Formula & Space group & System & observed & Method & Remark & Result \\
\hline
hexagonal cadmium telluride & - & - & - & PET-OMAD-S (machine-learned potential) & - & lowest zone-center optical phonon frequency (negative if imaginary) 27.40 cm^-1 \\
Y2Pt3Zn & P63/mmc & - & - & r2SCAN & - & theoretical band-gap energy 0.00 eV \\
YUAs2 & R-3m & - & - & PBE & - & atomic volume 24.4 Å³/atom \\
Sr2TiRuO6 & #123 & - & - & r2SCAN & - & cell length a 3.922 Å; cell parameter along the c axis 7.866 Å; calculated density 5.767 g cm⁻³; mean nearest-neighbour distance 2.114 Å; shortest Sr–neighbor distance in the first coordination shell 2.759 Å; largest Sr–ligand distance in the first coordination shell 2.796 Å \\
Ba4O3Cl2 & P-62m & - & - & r2SCAN+rVV10 & - & atomic volume 23.5 Å³/atom \\
Zn2W3O8 & #186 & - & - & r2SCAN & - & net magnetization 0.00 μB per atom \\
KTlI2 & #164 & - & - & PBE & without LO-TO splitting & highest Γ-point phonon frequency 108 cm^-1 \\
Ba2CdReO6 & #225 & - & Ba2CdReO6 (I4/m): saturation moment per atom 0.021 μB (polycrystal, 2 K, magnetometry at 7 T) & r2SCAN & - & largest site-resolved magnetic moment 0.44 μ_B; magnetization 0.08 T; E(lowest non-FM order) − E(FM) 12 meV per magnetic atom \\
YMgPtIn4 & #123 & - & - & r2SCAN & - & theoretical band-gap energy 0.00 eV \\
CuS2 & R-3m & - & CuS2 (Pa-3): electron–phonon coupling constant 0.47 (by McMillan's formula, from Tc and the Debye temperature) & linear response in PBEsol & - & dimensionless e-ph coupling constant 0.45 \\
Cs2TlCrF6 & Fm-3m & - & - & r2SCAN+U & - & theoretical band-gap energy 3.94 eV \\
TaMnBe & #38 & double counting: fixed, kelvin: 600 & - & PBEsol+DMFT at 600 K with a fixed double counting & - & magnetic-ion contribution to the states at the poorer edge of the DMFT gap (0 if there is no gap or a wide band sets it) 0.0 %; average long-lived magnetic moment of the Mn atoms from DMFT 0.6 μ_B \\
KAcS2 & #166 & - & - & HSE06 & - & E_form -2.09 eV per atom \\
Zn2STe & P-4m2 & +3% biaxial strain in the (001) plane & - & PBEsol & - & elastic constant C33 68.91 GPa; elastic constant C44 36.47 GPa; strain-induced change in total energy 8.905 meV/atom; mean biaxial stress (tension positive) 2.161 GPa; Poisson's ratio ν_H in the Hill approximation 0.291; isotropic aggregate V_P 4.256 km/s \\
NaPd2Si2 & #139 & - & - & PBEsol & - & constant-volume pressure rise per kelvin at 300 K from DFT-PBEsol 4.00 MPa/K \\
rocksalt lithium iodide & - & +2% uniaxial strain along [001] & LiI (Fm-3m): highest zone-centre phonon 144 cm⁻¹ (film, far-infrared transmission) & r2SCAN & without LO-TO splitting & highest Γ-point phonon frequency 145 cm^-1 \\
rutile-type silicon dioxide & - & - & optical gap 8.75 eV (single crystal, 290 K, optical absorption threshold) & HSE06@PBE & - & theoretical band-gap energy 7.54 eV \\
Ba4Zn(PO4)3 & #164 & - & - & r2SCAN & - & net magnetization 0.00 μB per atom \\
Li2DyVO4 & #65 & - & - & r2SCAN & 4f levels left out & theoretical minimum direct energy gap 0.52 eV \\
Fr2PoSe4 & #63 & - & - & r2SCAN+rVV10 & - & bulk elastic modulus 19 GPa \\
D022 niobium trialuminide & #139 & +1% uniaxial strain along [110] & - & PBEsol & - & lowest zone-center optical phonon frequency (negative if imaginary) 172.8 cm^-1 \\
Sc2Au & Pnma & - & - & r2SCAN & - & shear modulus G 36 GPa; Young modulus 95 GPa \\
TiGa3 & #123 & - & - & PBEsol+SOC & - & average DOS within approximately ±0.2 eV of the Fermi level 0.662 states/eV per atom; average Fermi velocity 4.558 10⁵ m/s \\
cubic Laves phase YPt2 & - & - & - & r2SCAN & - & average DOS within approximately ±0.2 eV of the Fermi level 0.516 states/eV per atom; direction-averaged ω_p 3.705 eV; (ρλ)_avg over directions 17.98 10⁻¹⁶ Ω m² \\